Computed values

Calculations on Br₇Ir₃Te [#160] with HSE06 hybrid DFT yield a calculated bandgap of 2.0 eV.
Calculations on CrO₆P₂ [#98] with DFT (PBE) yield a ΔH_f of -2.0 eV/atom.
With HSE06@PBE, we obtain for fluorite cadmium fluoride [#225] (+1.6% equibiaxial strain in (001)) a calculated minimum direct energy gap of 5.534 eV. Experiment gives unstrained CdF2 (Fm-3m) a smallest direct gap of 8.7 eV.
With DFT (PBE), we obtain for B₄MoTh [#65] a ΔH_f of -0.6 eV/atom.
With PET-MAD-S 1.6 (machine-learned potential), we obtain for HfTiNbN3 [I4mm] a wavenumber of the lowest-lying optical phonon at the Brillouin zone centre (negative if imaginary) of 105.2 1/cm.
With r2SCAN meta-GGA, we obtain for SbAsO4 [Pnma] a crystallographic density D_x of 4.68 g/cm³, an E_compound − E_competing phases of 37 meV atom⁻¹ and a cohesive energy E_c of 4.15 eV/atom.
Calculations on BaMg₂Si₂ [#139] with r2SCAN meta-GGA yield a mean atomic volume of 24 Å³/atom. Measurements on it find a volume of 23.98 Å³/atom (diffraction).
With r2SCAN+rVV10, we obtain for CPbY₂ [#194] a total magnetic moment per atom of 0.0 Bohr magnetons per atom.
Calculations on Fe₂Se₄Sr [#82] with r2SCAN meta-GGA yield a crystallographic density D_x of 4.43 g/cm³, an E_compound − E_competing phases of 35 meV atom⁻¹ and a cohesive energy E_c of 3.92 eV/atom.
Calculations on MoNbP₃Ta [#156] with DFT (PBEsol) yield an elastic constant C33 of 445.3 GPa, an elastic constant C44 of 200.6 GPa, an isotropically averaged Drude plasma energy of 3.488 eV, an ω_p (basal plane) of 3.532 eV, an intraband plasma energy for polarisation parallel to the c axis of 3.397 eV and a directionally averaged resistivity–mean free path product of 17.88 10⁻¹⁶ Ω m².
With DFT-LDA, we obtain for a 2D sheet of SSeSn [#156] (3 ML) a cleaving energy of 0.2 J/m².
Calculations on BiPbTe₃ [#160] with optB86b-vdW yield a total magnetic moment per atom of 0.0 Bohr magnetons per atom.
With r2SCAN meta-GGA, we obtain for LaTeCl [P4/nmm] a high-frequency dielectric constant of 7.50.
With PET-OMat-S (machine-learned potential), we obtain for gamma-silicon nitride [#227] a K_0 of 302 GPa. In the lab, it shows a bulk modulus of 300 GPa (γ (cubic spinel), polycrystal).
With DFT (PBE), we obtain for B2 PdTi [#221] a crystallographic density D_x of 8.00 g/cm³, an E_compound − E_competing phases of 79 meV atom⁻¹, a cohesive energy E_c of 4.96 eV/atom and a DOS at the Fermi level of 1.62 per eV per atom.
Calculations on Be2(H2PO2)3(OH) [C2] with DFT (PBE) yield a ΔH_f of -1.4 eV/atom.